Computed values

formula  symmetry  system  measured  functional  remark  result
monoclinic La$_3$FeC$_4$  C2/m  -  -  r2SCAN  -  E$_f$ -0.24 eV atom⁻¹
trigonal KLaHgBr$_6$  P312  under 1 GPa  -  SevenNet-0 (machine-learned potential)  -  lowest zone-center optical phonon frequency (negative if imaginary) 25.67 cm^-1
La2Mg4IrAu  Amm2  -  -  r2SCAN  -  5d-projected electron count per La site in the occupied bands 2.7; E$_F$-referenced center of mass of the occupied La 5d partial DOS -1.92 eV; 4f-projected electron count per La site in the occupied bands 0.2; E$_F$-referenced center of mass of the occupied La 4f partial DOS -1.43 eV; 5d-projected electron count per Ir site in the occupied bands 8.5; E$_F$-referenced center of mass of the occupied Ir 5d partial DOS -2.29 eV
CaMgN2  R-3m  -  -  r2SCAN  -  maximum on-site magnetic moment 0.35 Bohr magnetons; saturation magnetization 0.00 T; energy of the lowest non-ferromagnetic order relative to the ferromagnetic state -25 meV per magnetic atom
tetragonal NaBeAsO$_4$  I$\bar{4}$  -  -  r2SCAN  -  electron DOS effective mass 0.53 m_0; effective conduction band density of states (300 K) 9.6e+18 cm^-3; splitting between the lowest and second-lowest conduction bands 3.59 eV; hole effective mass 3.0 m_0; hole DOS effective mass 7.9 m_0; valence-band effective DOS at room temperature 5.6e+20 cm^-3
orthorhombic LaTaPt$_2$Sn$_2$  Pmn2$_1$  -  -  r2SCAN+SOC  -  spin splitting of the valence band 130 meV; spin splitting Δ$_{CB}$ 54 meV; conduction-band spin-splitting constant α 0.45 eV Å
tetragonal Nb$_6$PtGa(100) surface  I4/mmm  t$_{film}$ = 4.8 Å  -  r2SCAN  -  surface energy per unit area 2.06 J m⁻²
tetragonal Ra$_2$TeSe$_2$  I4/mmm  -  -  r2SCAN+rVV10  -  m$_h$ (∥ ab) 0.68 m_0; effective mass of holes in the c direction 1.6 m_0
BaCrSe2  P4/nmm  -  -  r2SCAN+rVV10  -  Bader partial charge averaged over Ba sites 1.47 e; Bader partial charge averaged over Cr sites 1.01 e; Bader partial charge averaged over Se sites -1.24 e
orthorhombic K$_2$VAs$_2$  Ibam  -  -  r2SCAN+rVV10  -  hull distance 0.0 meV/atom; cohesive energy E$_c$ 3.24 eV atom⁻¹; ρ$_{calc}$ 3.16 g cm⁻³
rutile tantalum(IV) oxide  P4$_2$/mnm  -  TaO2 (P42/mnm): band gap = 0.3 eV (film, spectroscopic ellipsometry)  HSE06  -  computed band-gap energy 0.00 eV
15R-carborundum  -  substitutional Ge on the Si site (GeSi) (site 5 of 5), 1-in-35 replacement  -  HSE06  doubtful: it includes the strain energy of another functional's geometry  substitution energy E$_{sub}$ 1.37 eV
monoclinic NaBaScSi$_2$O$_7$  P2$_1$/m  -  -  r2SCAN  -  magnitude of C$_Q$(Ba) 32.7 MHz; highest nuclear quadrupole resonance frequency of barium 18.3 MHz; V$_{zz}$(Sc) 0.76 ×10²¹ V/m²; Sc quadrupolar asymmetry parameter η$_Q$ 0.85; magnitude of C$_Q$(Sc) 4.02 MHz; highest nuclear quadrupole resonance frequency of scandium 0.794 MHz
monoclinic strontium orthoarsenate  P2$_1$/c  -  -  r2SCAN  -  atomic volume 17.5 Å3/atom
rhombohedral copper disulphide  R$\bar{3}$m  neutral Cu-on-S antisite (CuS), 24-site supercell, μ_Cu at the Cu-rich limit  -  HSE06  doubtful: it includes the strain energy of another functional's geometry  E$_{form}$ 0.51 eV
AuLa3N  Cmcm  -  -  r2SCAN+rVV10  -  V$_{zz}$(N) 0.57 ×10²¹ V/m²; N quadrupolar asymmetry parameter η$_Q$ 0.31; magnitude of C$_Q$(N) 0.282 MHz; highest nuclear quadrupole resonance frequency of nitrogen 0.234 MHz
orthorhombic Fr$_2$LiTaTe$_4$  Fddd  -  -  r2SCAN+rVV10  -  V$_{zz}$(Ta) -3.57 ×10²¹ V/m²; Ta quadrupolar asymmetry parameter η$_Q$ 0.37; magnitude of C$_Q$(Ta) 274 MHz; highest nuclear quadrupole resonance frequency of tantalum 57.8 MHz; V$_{zz}$(Te) 1.59 ×10²¹ V/m²; Te quadrupolar asymmetry parameter η$_Q$ 0.34
AgTlMnTe2  F222  at 1 GPa  -  r2SCAN  -  atomic volume 28.3 Å3/atom
amorphous Al$_{0.5}$Hf$_{0.5}$O$_{1.75}$  -  -  -  r2SCAN+rVV10  a learned potential made the glass  constant-volume specific heat (harmonic approximation, 100 K) 0.133 J g⁻¹ K⁻¹; constant-volume specific heat (harmonic approximation, 150 K) 0.211 J g⁻¹ K⁻¹; constant-volume specific heat (harmonic approximation, 200 K) 0.277 J g⁻¹ K⁻¹; constant-volume specific heat (harmonic approximation, 250 K) 0.329 J g⁻¹ K⁻¹; constant-volume specific heat (harmonic approximation, 300 K) 0.369 J g⁻¹ K⁻¹; constant-volume specific heat (harmonic approximation, 400 K) 0.422 J g⁻¹ K⁻¹
Ti3AgCu4  Pmm2  In substituting for Ag, 1 in 4  -  HSE12s  -  electronic density of states near the Fermi level (within about 0.4 eV) 0.570 states/eV per atom
orthorhombic SrCu$_2$RhN$_3$  Cmc2$_1$  -  -  r2SCAN  -  ρ$_{calc}$ 5.85 g cm⁻³; formation energy with respect to competing phases 490 meV/atom; cohesive energy E$_c$ 4.00 eV atom⁻¹; DOS at E$_F$ 0.15 per eV per atom
tetragonal HfTa$_5$Mo$_4$(110) surface  P4/mmm  t$_{film}$ = 6.8 Å  -  r2SCAN  -  mean nearest-neighbor separation 2.726 Å; z$_{max}$ − z$_{min}$ of the slab's atomic positions 4.571 Å; shortest interatomic contact 2.624 Å
USn2S4  Pbam  -  -  r2SCAN+rVV10  -  computed band-gap energy 0.67 eV
monoclinic Sr$_2$Ag$_3$Al  Cm  -  -  r2SCAN  -  orbital-resolved DOS at E$_F$ for Sr 4d (eV⁻¹ per Sr atom) 0.61; orbital-resolved DOS at E$_F$ for Ag 4d (eV⁻¹ per Ag atom) 0.048; orbital-resolved DOS at E$_F$ for Al 3p (eV⁻¹ per Al atom) 1.40